Simulation summary

NaClO3 in P213 by PBE+D3 (remark: of the electrons alone, at long wavelengths) → n 1.55, birefringence Δn 0.000 [experiment: refractive index = 1.513 (at 656.3 nm, 298 K)]
cubic BN in F-43m, no. 216 by r²SCAN → n 2.111 [experiment: refractive index = 2.1 (300 K, infrared)]
1:2 ordered perovskite Ba3MgTa2O9 by PBE+D3 (remark: of the electrons alone, at long wavelengths) → n 2.14, birefringence Δn 0.0263